Computed values

Q: What does DFT (r2SCAN) give for Fe2BeSi in I4/mmm?
A: The root mean square Fermi velocity is 4.64 10⁵ m/s.

Q: What does perturbation theory (r2SCAN) give for BeO in Pnnm (temperature: 300, bands: hse06, carriers: holes, doping: 19)?
A: The AMSET input high-frequency relative permittivity is 2.9.

Task: estimate the DFT (LDA) result for AgCuS in Cmcm (remark: doubtful: it relaxed to a cell whose proportions differ from the given one's by over 8%).
Answer: V/N 16.2 Å³/atom
When it is measured, the volume is 18.00 Å³/atom (diffraction).

Task: estimate the hybrid DFT (HSE06) result for U4CPS2 in R-3m.
Answer: ρ_calc 10.70 g cm⁻³